The element praseodymium has an electron affinity of 11 kJ/mol.

The electron affinity of the arsenic atom is 78 kJ/mol.

Hafnium has an electron affinity of 17 kJ/mol.

The electron affinity of rhodium is 110 kJ/mol.

For terbium, the electron affinity is 13 kJ/mol.

For chromium, the electron affinity is 65 kJ/mol.